[LDA] kotulskite (PdTe) (space group No. 194), +0.75% biaxial strain parallel to (0001): cell volume per atom = 20.6 Å3/atom; vs experimental value: unstrained PdTe (P63/mmc): volume 21.17 Å³/atom (diffraction)